Calculated properties

- MnCr2WO8 (space group Cmmm): r²SCAN+U me* along c 0.74 mₑ, electron m* (∥ b) 2.1 mₑ, me* along a 5.0 mₑ
- Rb2NaGaO3 (space group C2/m): r²SCAN shifted to the HSE06 gap long-wavelength index of refraction 1.69, high-frequency dielectric constant 2.86, real refractive index (589 nm) 1.72, Δn(λ → ∞) 0.030, Δn(589 nm) 0.032, Abbe value 35
- BaNiSe2 (space group P4/nmm): r2SCAN C11 69.8 GPa, C12 43.9 GPa, C13 17.8 GPa, C33 96.3 GPa, C44 16.7 GPa, C66 39.7 GPa
- KGdTe4 (space group P4/nbm): r²SCAN + spin-orbit coupling Gd orbital moment for magnetization along [110] 0.022 Bohr magnetons, Gd orbital moment for magnetization along [1 −1 0] 0.023 Bohr magnetons
- BiO2 (space group I41/amd): r2SCAN Bi 6s projected DOS at the Fermi level (states/eV per Bi atom) 0.17, Bi 6p projected DOS at the Fermi level (states/eV per Bi atom) 0.031, O 2p projected DOS at the Fermi level (states/eV per O atom) 0.22
- Lu2O3 (space group Ia-3): vdW-DF2 volume 15.0 Å^3/atom; vs measured: volume 14.04 Å³/atom (diffraction)
- Hf5MnRu4 (space group P4/mmm): r2SCAN Curie temp. 45 K, mean-field ordering temperature 70 K, paramagnetic Curie–Weiss temperature 70 K, energy span of the magnon dispersion 240 meV
- BaP3 (space group C2/m), 300 K: r²SCAN+rVV10 50% quantile of the κL-weighted phonon frequency distribution 41 1/cm, 90% quantile of the κL-weighted phonon frequency distribution 95 1/cm
- V2MnFe (space group P4/mmm): r2SCAN shear elastic modulus 97.0 GPa, elastic modulus 225 GPa, transverse contraction ratio 0.16, mass density 6.67 g/cm3, bulk modulus of elasticity 111 GPa, universal elastic anisotropy index 0.00
- Ba3Al2N4 (space group C2/c): r2SCAN C11 121 GPa, C12 55.4 GPa, C13 54.9 GPa, C22 139 GPa, C23 51.0 GPa, C33 131 GPa
- Sc2FeRu (space group Fm-3m): r2SCAN volume 16.6 Å^3/atom
- α-Zn3P2, r2SCAN-optimized structure: G0W0@r²SCAN computed Eg 1.25 eV; vs measured: band gap 1.5 eV (300 K, direct)
- Ga5Sb3Se3 (space group Pmm2): LDA formation energy from the elements -0.29 eV atom⁻¹
- HfZrN(11-20) (space group P3m1), 11.3 Å thick film: PBEsol electronic DOS in a window of about ±0.2 eV centered on the Fermi energy 0.761 states/eV per atom
- MnFe2Sn3 (space group Cmmm): r2SCAN (remark: without LO-TO splitting) ω_max(Γ) 267 1/cm
- Rb2RhO4 (space group C2/m): r2SCAN formation energy from the elements -1.08 eV atom⁻¹
- KMnSn2Cl8 (space group P-1): r²SCAN+U+rVV10 shifted to the HSE06 gap computed E_onset − Eg 0.15 eV, coefficient of direct absorption for 589 nm light 8.0 per μm, ideal solar cell efficiency for a 0.5 μm thick absorber with direct absorption only 26.2 %
- Pt2ZrGa (space group P63/mmc): r2SCAN λ_dip (reflectance) 600 nm, reflectance at the dip 36 %
- Rh2MnPb (space group Fm-3m): r2SCAN mass density 12.10 g/cm3, energy above the convex hull of competing phases 4 meV atom⁻¹, cohesive energy (E_coh) 4.52 eV atom⁻¹, density of states at the Fermi level 0.32 per eV per atom
- In4GaAl2As7 (space group Cm), neutral missing As atom (V_As) (site 2 of 7), 42-site supercell: r2SCAN average outward displacement of the defect's nearest neighbors -0.193 Å, max. displacement of host atoms 0.519 Å
- CeCrN2 (space group Pnma): PBEsol bulk modulus B0 208 GPa
- Na4Cd3PaO8 (space group R-3m): r2SCAN Curie temp. 133 K, mean-field ordering temperature 241 K, paramagnetic Curie–Weiss temperature 241 K, energy span of the magnon dispersion 432 meV
- Ba5SeS4 (space group Immm), 600 K: r²SCAN+rVV10 phonon thermal conductivity along the a axis 2.8 W/m·K, lattice thermal conductivity along the b axis 2.7 W/m·K, c-axis lattice thermal conductivity 2.3 W/m·K
- Cs3Sc3TiS8 (space group R-3m): r²SCAN+rVV10 Vzz(Cs) -19.3 ×10²¹ V/m², asymmetry parameter of the electric field gradient at Cs 0.38, unsigned quadrupole coupling constant (QCC) of Cs 1.60 MHz, highest ν_NQR(Cs) 0.338 MHz, Vzz(Sc) -0.82 ×10²¹ V/m², asymmetry parameter of the electric field gradient at Sc 0.93
- Hf5GaSn3 (space group P63/mcm): r2SCAN per-axis rms displacement of Hf atoms from equilibrium at 298 K 0.072 Å, per-axis rms displacement of Ga atoms from equilibrium at 298 K 0.075 Å, per-axis rms displacement of Sn atoms from equilibrium at 298 K 0.073 Å
- Ba2SeH2 (space group I4/mmm): WC bulk modulus B0 38 GPa
- Ta2VC3 (space group P-3m1): PBEsol lowest optical phonon frequency at Γ (imaginary shown as negative) 104.8 1/cm
- Li2Be2PSb (space group P4mm), keeping the Li2Be2PAs lattice: HSE06 computed min. direct gap 1.487 eV
- Mg2ScCr3S8 (space group R-3m), (01-12) surface, ending in half a plane of Mg over 2 S, from the bulk band edges: HSE06 surface ionization potential (IP) 6.21 eV
- LiTaO3 (space group P213), holes: r²SCAN + spin-orbit coupling maximum S²σ/τ at 300 K 30 ×10¹⁰ W/(m K² s), maximum S²σ/τ at 600 K 33 ×10¹⁰ W/(m K² s), maximum S²σ/τ at 900 K 33 ×10¹⁰ W/(m K² s)
- ZrSnO4 (space group Cmmm), element: O: r²SCAN, with a core hole mean EB(O 1s) with the core hole included 528.26 eV, span of 1s XPS binding energies over all oxygen sites 0.01 eV
- CoAl(110) on a Sr-terminated SrHfO3(010) substrate: r²SCAN+rVV10 (remark: this method failed a lab check: a work of adhesion's change between two substrates) work of separation W_sep 0.98 J/m2, effective work of adhesion min(W_sep, 2γ_metal) 0.98 J/m2, Young–Dupré contact angle 129 degrees